Computed values

Ir₂MnNi₆ (P1̄, no. 2) | PBEsol+DMFT (remark: not the ground state) | largest lasting moment of a d shell in the paramagnet 3.260 μB | largest instantaneous moment of a d shell 3.489 μB
orthorhombic copper monotelluride | GGA-PBE | energy of formation -0.1 eV/atom; vs measured: formation enthalpy = -23.6 kJ/mol (powder, 298 K, emf)
BaK₂Pb₄ (C2/c, no. 15) | r²SCAN | field gradient Vzz (K) 1.88 ×10²¹ V/m² | field gradient's asymmetry (K) 0.56 | quadrupole coupling size (K) 2.74 MHz | highest NQR line (K) 1.44 MHz | field gradient Vzz (Ba) -2.90 ×10²¹ V/m²
Ca₃N₃V (Cmcm, no. 63), at 600 K | r²SCAN | cubic forces at classical thermal displacements percent of harmonic 21 | four phonon percent of heat carrying phonons scattering 17 | tunnelling percent of conductivity 14
BiLi₄Rb₂Sb (Pmm2, no. 25) | r2SCAN+rVV10 | quadrupole coupling size (Sb) 95.0 MHz | highest NQR line (Sb) 27.9 MHz
HgS₄Zn₃ (P4̄3m, no. 215) | r²SCAN | bulk modulus 73 GPa
Sn8GePb7 (P-4), -2.4% biaxial strain in the (110) plane | r²SCAN | strain normal to the (110) plane 2.006 %
CCrMn₂ (Cmcm, no. 63), neutral interstitial oxygen atom (Oᵢ), 24-atom cell | mTASK | density of states within about 0.4 eV of the Fermi level 0.813 states/eV per atom
Ca₂O₆SnTi (Fm3̄m, no. 225) | MS2 | volume 12 Å³/atom
rhodium(III) bromide (P3̄1c, no. 163) | r2SCAN+rVV10 | electron density of states mass 12 m_e | effective density of conduction states at 300 K 9.9e+20 per cm³ | distance to the next conduction band 0.00 eV | hole mass 2.0 m_e | hole density of states mass 4.6 m_e | effective density of valence states at 300 K 2.5e+20 per cm³
La₂Nb₃Si₄ (P2₁/c, no. 14) | r²SCAN | elastic constant (C44) 80.0 GPa | elastic constant (C55) 83.0 GPa | elastic constant (C66) 88.6 GPa | elastic constant (C15) -11.9 GPa | elastic constant (C25) -6.8 GPa | elastic constant (C35) 2.2 GPa
La3TaN4 (Pmn21) | r²SCAN | cohesive energy 6.33 eV/atom | density 7.00 g/cm³ | formation energy with spin-orbit coupling -1.467 eV/atom